DFT results

formula  space group  method  remark  result  experiment
Zn2Ge3O8  C2/m  r²SCAN  -  band gap pressure coefficient 43.8 meV/GPa; calculated band gap volume deformation potential -7.36 eV; calculated aV (lowest direct gap) -7.31 eV; bulk modulus under hydrostatic loading 168 GPa  -
calcium bismuth scandium oxide CaBi2ScO6  R3  r²SCAN  -  band gap pressure coefficient 16.5 meV/GPa; calculated band gap volume deformation potential -1.80 eV; calculated aV (lowest direct gap) -0.26 eV; volume dependence of the magnetic moment, ∂ln m/∂ln V 0.15; bulk modulus under hydrostatic loading 109 GPa  -
strontium cobalt carbide Sr4Co3C5  P-1  r²SCAN  -  band gap pressure coefficient -9.7 meV/GPa; calculated band gap volume deformation potential 0.67 eV; calculated aV (lowest direct gap) 1.12 eV; volume dependence of the magnetic moment, ∂ln m/∂ln V 1.13; bulk modulus under hydrostatic loading 68.9 GPa  -
AgFeSi2O6  C2/c  r2SCAN+U  -  band gap pressure coefficient 12.0 meV/GPa; calculated band gap volume deformation potential -1.58 eV; calculated aV (lowest direct gap) -1.60 eV; volume dependence of the magnetic moment, ∂ln m/∂ln V 0.07; bulk modulus under hydrostatic loading 132 GPa  -
K3NdP2S8  P2_1/c  r2SCAN+rVV10  4f levels left out  band gap pressure coefficient -94.7 meV/GPa; calculated band gap volume deformation potential 1.82 eV; calculated aV (lowest direct gap) 1.82 eV; bulk modulus under hydrostatic loading 19.2 GPa  -
Mg6GeO8  Fm-3m  r²SCAN  -  band gap pressure coefficient 44.2 meV/GPa; calculated band gap volume deformation potential -6.69 eV; calculated aV (lowest direct gap) -6.69 eV; bulk modulus under hydrostatic loading 151 GPa  -
calcium manganese phosphide CaMn2P2  I4/mmm  r²SCAN  -  band gap pressure coefficient -47.5 meV/GPa; calculated band gap volume deformation potential 2.44 eV; volume dependence of the magnetic moment, ∂ln m/∂ln V 0.52; bulk modulus under hydrostatic loading 51.3 GPa  -
BaBiIO6  P312  r²SCAN  -  band gap pressure coefficient 22.6 meV/GPa; calculated band gap volume deformation potential -1.41 eV; calculated aV (lowest direct gap) -1.41 eV; bulk modulus under hydrostatic loading 62.4 GPa  -
Ir2(SO4)3  R-3  r²SCAN  -  band gap pressure coefficient 34.5 meV/GPa; calculated band gap volume deformation potential -2.71 eV; calculated aV (lowest direct gap) -2.91 eV; bulk modulus under hydrostatic loading 78.6 GPa  -
cotunnite-type SrH2  -  r²SCAN  -  band gap pressure coefficient -13.7 meV/GPa; calculated band gap volume deformation potential 0.54 eV; calculated aV (lowest direct gap) -0.44 eV; bulk modulus under hydrostatic loading 39.2 GPa  SrH2 (P63/mmc): bulk modulus 42.4 GPa (extrapolated to zero pressure from above about 7 GPa, at room temperature, by x-ray diffraction under compression, on a powder)
calcium lanthanum selenide CaLa2Se4  P2/m  r2SCAN+rVV10  -  band gap pressure coefficient -62.4 meV/GPa; calculated band gap volume deformation potential 2.49 eV; calculated aV (lowest direct gap) 2.68 eV; bulk modulus under hydrostatic loading 40.0 GPa  -
strontium manganese titanium oxide Sr2MnTiO6  Fm-3m  r2SCAN+U  -  band gap pressure coefficient 35.4 meV/GPa; calculated band gap volume deformation potential -6.70 eV; calculated aV (lowest direct gap) -6.70 eV; volume dependence of the magnetic moment, ∂ln m/∂ln V 0.48; bulk modulus under hydrostatic loading 189 GPa  -
TiMo(PO4)3  R3c  r2SCAN+U  -  band gap pressure coefficient 25.9 meV/GPa; calculated band gap volume deformation potential -1.55 eV; calculated aV (lowest direct gap) -1.55 eV; volume dependence of the magnetic moment, ∂ln m/∂ln V 0.06; bulk modulus under hydrostatic loading 59.6 GPa  -
C3H6N2O  I41/a  r2SCAN+rVV10  -  band gap pressure coefficient -52.1 meV/GPa; calculated band gap volume deformation potential 1.04 eV; bulk modulus under hydrostatic loading 20.0 GPa  -
barium palladium fluoride BaPd3F9  C222_1  r²SCAN  -  band gap pressure coefficient 8.2 meV/GPa; calculated band gap volume deformation potential -0.29 eV; calculated aV (lowest direct gap) -0.81 eV; volume dependence of the magnetic moment, ∂ln m/∂ln V -0.27; bulk modulus under hydrostatic loading 35.6 GPa  -
Sr2CuO2F2  I4/mmm  r²SCAN  -  band gap pressure coefficient 2.5 meV/GPa; calculated band gap volume deformation potential -0.25 eV; calculated aV (lowest direct gap) -1.47 eV; volume dependence of the magnetic moment, ∂ln m/∂ln V 0.13; bulk modulus under hydrostatic loading 101 GPa  -
chromium vanadium tungsten oxide CrVWO6  P-31c  r2SCAN+U  -  band gap pressure coefficient -18.2 meV/GPa; calculated band gap volume deformation potential 3.63 eV; calculated aV (lowest direct gap) 2.88 eV; volume dependence of the magnetic moment, ∂ln m/∂ln V 0.12; bulk modulus under hydrostatic loading 199 GPa  -
AgPO3  P2_1/c  r²SCAN  -  band gap pressure coefficient -21.9 meV/GPa; calculated band gap volume deformation potential 1.04 eV; calculated aV (lowest direct gap) 0.79 eV; bulk modulus under hydrostatic loading 47.7 GPa  -
barium bismuth sulfide Ba2Bi2S5  C2/m  r2SCAN+rVV10  -  band gap pressure coefficient -44.3 meV/GPa; calculated band gap volume deformation potential 2.30 eV; calculated aV (lowest direct gap) 0.79 eV; bulk modulus under hydrostatic loading 51.9 GPa  -
cesium yttrium fluoride Cs3YF6  I4/mmm  r²SCAN  -  band gap pressure coefficient 15.8 meV/GPa; calculated band gap volume deformation potential -0.29 eV; calculated aV (lowest direct gap) -0.21 eV; bulk modulus under hydrostatic loading 18.2 GPa  -
ScAlTeO6  P-31c  r²SCAN  -  band gap pressure coefficient 27.0 meV/GPa; calculated band gap volume deformation potential -4.80 eV; calculated aV (lowest direct gap) -5.20 eV; bulk modulus under hydrostatic loading 178 GPa  -
TlNdP2S7  P2_1/c  r2SCAN+rVV10  4f levels left out  band gap pressure coefficient -50.7 meV/GPa; calculated band gap volume deformation potential 1.48 eV; calculated aV (lowest direct gap) 1.43 eV; bulk modulus under hydrostatic loading 29.1 GPa  -
cesium copper sulfide CsCuS6  P-1  r2SCAN+rVV10  -  band gap pressure coefficient -110 meV/GPa; calculated band gap volume deformation potential 2.04 eV; calculated aV (lowest direct gap) 2.03 eV; bulk modulus under hydrostatic loading 18.6 GPa  -
stannite Ag2CdGeSe4  -  r2SCAN+rVV10  -  band gap pressure coefficient 32.1 meV/GPa; calculated band gap volume deformation potential -1.81 eV; calculated aV (lowest direct gap) -1.81 eV; bulk modulus under hydrostatic loading 56.4 GPa  -
CaHPO3·H2O  P2_1/c  r2SCAN+rVV10  -  band gap pressure coefficient 133 meV/GPa; calculated band gap volume deformation potential -6.39 eV; calculated aV (lowest direct gap) -6.46 eV; bulk modulus under hydrostatic loading 48.0 GPa  -
Mn2TeS6  C2/m  r2SCAN+rVV10  -  band gap pressure coefficient -65.6 meV/GPa; calculated band gap volume deformation potential 1.81 eV; calculated aV (lowest direct gap) 2.42 eV; volume dependence of the magnetic moment, ∂ln m/∂ln V 0.31; bulk modulus under hydrostatic loading 27.6 GPa  -
gadolinium scandium oxide GdScO2  R-3m  r²SCAN  -  band gap pressure coefficient 0.7 meV/GPa; calculated band gap volume deformation potential -0.09 eV; calculated aV (lowest direct gap) -0.36 eV; volume dependence of the magnetic moment, ∂ln m/∂ln V 0.02; bulk modulus under hydrostatic loading 117 GPa  -
calcium thorium phosphide CaThP2  R-3m  r2SCAN+rVV10  -  band gap pressure coefficient -33.9 meV/GPa; calculated band gap volume deformation potential 2.54 eV; calculated aV (lowest direct gap) 2.77 eV; bulk modulus under hydrostatic loading 74.9 GPa  -
strontium chromium fluoride SrCrF6  R-3  r2SCAN+U  -  band gap pressure coefficient -47.1 meV/GPa; calculated band gap volume deformation potential 0.59 eV; calculated aV (lowest direct gap) 0.31 eV; volume dependence of the magnetic moment, ∂ln m/∂ln V 0.01; bulk modulus under hydrostatic loading 12.6 GPa  -
lithium chromium sulfide LiCrS2  P-3m1  r²SCAN  -  band gap pressure coefficient -0.9 meV/GPa; calculated band gap volume deformation potential 0.06 eV; calculated aV (lowest direct gap) 3.43 eV; volume dependence of the magnetic moment, ∂ln m/∂ln V 0.28; bulk modulus under hydrostatic loading 64.7 GPa  -
C12H12CoN4O4  C2/c  r2SCAN+rVV10  -  band gap pressure coefficient -27.9 meV/GPa; calculated band gap volume deformation potential 0.41 eV; calculated aV (lowest direct gap) 0.44 eV; volume dependence of the magnetic moment, ∂ln m/∂ln V -0.03; bulk modulus under hydrostatic loading 14.8 GPa  -
gold scandium tin sulfide AuScSnS3  Pnma  r²SCAN  -  band gap pressure coefficient -78.2 meV/GPa; calculated band gap volume deformation potential 4.04 eV; calculated aV (lowest direct gap) 3.31 eV; bulk modulus under hydrostatic loading 51.7 GPa  -